Calculated properties

Compound  Space group  experimental value  Theory  Remark  Result
FeSeI  I212121  -  DFT-r2SCAN  -  maximum local magnetic moment 3.41 μB; saturation magnetisation μ_0M_s 0.00 T; lowest energy among non-FM spin configurations, referenced to FM -457.3 meV per magnetic atom
orthorhombic Mn₃MoW₂B₄  Amm2  -  DFT-r2SCAN  -  maximum local magnetic moment 2.44 μB; saturation magnetisation μ_0M_s 0.00 T; absolute spin polarisation at the Fermi level 0.0 %; lowest energy among non-FM spin configurations, referenced to FM -5 meV per magnetic atom
rhombohedral VOBr  R3̄  -  DFT-PBE  -  maximum local magnetic moment 1.48 μB; saturation magnetisation μ_0M_s 0.36 T; lowest energy among non-FM spin configurations, referenced to FM 26 meV per magnetic atom
cubic CuKO₃  Pm3̄m  -  DFT-r2SCAN  -  maximum local magnetic moment 0.60 μB; saturation magnetisation μ_0M_s 0.41 T; absolute spin polarisation at the Fermi level 75 %; lowest energy among non-FM spin configurations, referenced to FM 21 meV per magnetic atom
MnAsO4·H2O  C2/c  -  DFT-r2SCAN  -  maximum local magnetic moment 3.26 μB; saturation magnetisation μ_0M_s 0.00 T; lowest energy among non-FM spin configurations, referenced to FM -10 meV per magnetic atom
Ti2ClF5  Amm2  -  r²SCAN+rVV10  -  maximum local magnetic moment 0.71 μB; saturation magnetisation μ_0M_s 0.00 T; lowest energy among non-FM spin configurations, referenced to FM -9 meV per magnetic atom
monoclinic MoBr₆Cl₂  P2₁/m  -  DFT-r2SCAN  -  maximum local magnetic moment 1.52 μB; saturation magnetisation μ_0M_s 0.08 T; lowest energy among non-FM spin configurations, referenced to FM 0.0 meV per magnetic atom
RbMnSb  P4/nmm  ordered moment = 4.22 μB (for Mn, at 9.9 K, by neutron diffraction)  DFT-PBE  -  maximum local magnetic moment 3.94 μB; saturation magnetisation μ_0M_s 0.00 T; lowest energy among non-FM spin configurations, referenced to FM -331 meV per magnetic atom
orthorhombic AgCs₂F₆  Cmc2₁  -  r²SCAN+rVV10  the magnetic order is undecided  maximum local magnetic moment 0.37 μB; saturation magnetisation μ_0M_s 0.00 T; lowest energy among non-FM spin configurations, referenced to FM 0.0 meV per magnetic atom
tetragonal CoCsF₄  P4/mmm  -  r²SCAN+U  -  maximum local magnetic moment 3.08 μB; saturation magnetisation μ_0M_s 0.00 T; lowest energy among non-FM spin configurations, referenced to FM -127.8 meV per magnetic atom
trigonal Mn₂CdO₃  P3̄m1  -  r²SCAN+U  -  maximum local magnetic moment 4.27 μB; saturation magnetisation μ_0M_s 0.00 T; lowest energy among non-FM spin configurations, referenced to FM -42 meV per magnetic atom
tetragonal CoNpB₄  P4/mmm  -  DFT-r2SCAN  -  maximum local magnetic moment 3.17 μB; saturation magnetisation μ_0M_s 0.73 T; absolute spin polarisation at the Fermi level 33 %
CoRuP  F-43m  -  DFT-r2SCAN  -  maximum local magnetic moment 0.57 μB; saturation magnetisation μ_0M_s 0.00 T; absolute spin polarisation at the Fermi level 0.0 %; lowest energy among non-FM spin configurations, referenced to FM -3 meV per magnetic atom
hexagonal ZrKSe₂  P6₃/mmc  -  r²SCAN+rVV10  the magnetic order is undecided  maximum local magnetic moment 0.48 μB; saturation magnetisation μ_0M_s 0.05 T; absolute spin polarisation at the Fermi level 28 %; lowest energy among non-FM spin configurations, referenced to FM 0.0 meV per magnetic atom
monoclinic TcV₂SnO₈  C2/m  -  r²SCAN+U  -  maximum local magnetic moment 1.62 μB; saturation magnetisation μ_0M_s 0.45 T; lowest energy among non-FM spin configurations, referenced to FM 8 meV per magnetic atom
CsVMoCl6  P3m1  -  DFT-PBE  -  maximum local magnetic moment 2.03 μB; saturation magnetisation μ_0M_s 0.00 T
triclinic FeHPO₃  P1̄  -  r²SCAN+U  the magnetic order is undecided  maximum local magnetic moment 3.37 μB; saturation magnetisation μ_0M_s 0.00 T; lowest energy among non-FM spin configurations, referenced to FM 0.0 meV per magnetic atom
rhombohedral Pt₁₇Gd₂  R3̄m  -  DFT-PBE  -  maximum local magnetic moment 6.92 μB; saturation magnetisation μ_0M_s 0.00 T; absolute spin polarisation at the Fermi level 0.0 %; lowest energy among non-FM spin configurations, referenced to FM -1 meV per magnetic atom
tetragonal Np₃K₂O₁₀  I4/mmm  -  DFT-r2SCAN  -  maximum local magnetic moment 1.00 μB; saturation magnetisation μ_0M_s 0.00 T; lowest energy among non-FM spin configurations, referenced to FM -16.9 meV per magnetic atom
monoclinic FeMnBaOSe₂  P2₁/m  -  DFT-r2SCAN  -  maximum local magnetic moment 3.66 μB; saturation magnetisation μ_0M_s 0.00 T; lowest energy among non-FM spin configurations, referenced to FM -136 meV per magnetic atom
tetragonal MnLiAs  P4/nmm  ordered moment = 3.72 μB (tetragonal, antiferromagnetic, for Mn, 1.6 K, neutron powder diffraction)  DFT-r2SCAN  -  maximum local magnetic moment 3.80 μB; saturation magnetisation μ_0M_s 0.00 T
cubic CuPt₆Ni  Fm3̄m  -  DFT-r2SCAN  -  maximum local magnetic moment 0.99 μB; saturation magnetisation μ_0M_s 0.15 T; absolute spin polarisation at the Fermi level 20 %; lowest energy among non-FM spin configurations, referenced to FM 2 meV per magnetic atom
rhombohedral Co₃FeZr₂  R3̄m  -  DFT-PBE  -  maximum local magnetic moment 1.95 μB; saturation magnetisation μ_0M_s 0.42 T; absolute spin polarisation at the Fermi level 33 %; lowest energy among non-FM spin configurations, referenced to FM 8 meV per magnetic atom
tetragonal Sn₂IrRuZr₂  P4̄m2  -  DFT-r2SCAN  -  maximum local magnetic moment 0.20 μB; saturation magnetisation μ_0M_s 0.12 T; absolute spin polarisation at the Fermi level 6 %; lowest energy among non-FM spin configurations, referenced to FM 3 meV per magnetic atom
TlFeCl6  R-3  -  r²SCAN+U+rVV10  -  maximum local magnetic moment 4.04 μB; saturation magnetisation μ_0M_s 0.00 T; lowest energy among non-FM spin configurations, referenced to FM -9 meV per magnetic atom
tetragonal MnLaNS  P4/nmm  -  r²SCAN+rVV10  -  maximum local magnetic moment 3.80 μB; saturation magnetisation μ_0M_s 0.00 T; absolute spin polarisation at the Fermi level 0.0 %; lowest energy among non-FM spin configurations, referenced to FM -172 meV per magnetic atom
MgV5O6  R-3m  -  r²SCAN+U  -  maximum local magnetic moment 2.15 μB; saturation magnetisation μ_0M_s 0.00 T; lowest energy among non-FM spin configurations, referenced to FM -449 meV per magnetic atom
rhombohedral Ag₇FeO₂  R3̄m  -  DFT-r2SCAN  -  maximum local magnetic moment 3.81 μB; saturation magnetisation μ_0M_s 0.00 T; absolute spin polarisation at the Fermi level 0.0 %; lowest energy among non-FM spin configurations, referenced to FM -35 meV per magnetic atom
monoclinic CrAs₂O₇  P2₁  -  r²SCAN+U  -  maximum local magnetic moment 1.71 μB; saturation magnetisation μ_0M_s 0.17 T; lowest energy among non-FM spin configurations, referenced to FM 2 meV per magnetic atom
Cr3IrO8  Cmmm  -  DFT-r2SCAN  -  maximum local magnetic moment 1.90 μB; saturation magnetisation μ_0M_s 0.50 T; absolute spin polarisation at the Fermi level 94 %; lowest energy among non-FM spin configurations, referenced to FM 55 meV per magnetic atom
KMn2O3(OH)  P-1  -  r²SCAN+U+rVV10  -  maximum local magnetic moment 3.32 μB; saturation magnetisation μ_0M_s 0.00 T; lowest energy among non-FM spin configurations, referenced to FM -37 meV per magnetic atom
rock salt SrN  -  -  DFT-r2SCAN  -  maximum local magnetic moment 0.94 μB; saturation magnetisation μ_0M_s 0.30 T; absolute spin polarisation at the Fermi level 100 %; lowest energy among non-FM spin configurations, referenced to FM 12 meV per magnetic atom